Simulation summary

YSeF [#87] was studied in DFT (r2SCAN), where its net moment equals 0.00 μB per atom.
Fe2MnCa2O8 [#5] was studied in r2SCAN+U, where its largest atomic moment equals 3.87 μB, its magnetisation equals 0.00 T and its lead of parallel spins over the best other order equals -33 meV per magnetic atom.
NiEuSb (0001) [#194] was studied in RPBE, where its adsorption energy of C by RPBE equals 3.42 eV, its adsorption energy of O by RPBE equals -1.03 eV and its adsorption energy of C less that of O by RPBE equals 4.45 eV.
Within r2SCAN+U, fluorite-type FeF2 is found to have a volume of 10.8 Å³ per atom. Experimentally, FeF2 (P42/mnm) has a volume of 12.16 Å³/atom (diffraction).
zinc-blende GaP [#216] was studied in hybrid DFT (HSE06), where its net moment equals 0.00 μB per atom.
Within r2SCAN+rVV10, ordered Na2W0.5Mo1.5O7 [#36] is found to have a largest Brillouin figure n⁷p²/ρv of 302.3 10⁻⁹ m² s/kg, a change of the mean refractive index with pressure of 11.67 10⁻³ per GPa, a largest stress-optic coefficient of 7.5 per TPa and a largest acousto-optic figure of merit for longitudinal sound of 8.78 10⁻¹⁵ s³/kg.
NbCoB2 [Pnma] was studied in DFT (r2SCAN), where its density equals 7.51 g/cm³, its cohesive energy equals 6.49 eV/atom and its states at Fermi level equals 0.37 per eV per atom.
CsSr2TcO6 [I-4] was studied in DFT (r2SCAN), where its density equals 5.36 g/cm³ and its cohesive energy equals 4.99 eV/atom.
ordered HgS0.5Te0.5 [#156] was studied in DFT (PBEsol), where its lowest optical phonon at the zone centre (negative if imaginary) equals 17.43 cm⁻¹.
LuIn3 [Pm-3m] was studied in DFT (r2SCAN) (remark: without LO-TO splitting), where its top optical phonon equals 142 cm⁻¹.
Sn2CuAg [#164] was studied in DFT (PBEsol), where its elastic Debye temperature equals 233.3 K.
NaCuMgTe2 [P3m1] was studied in r2SCAN+rVV10, where its energy of formation equals -0.75 eV per atom.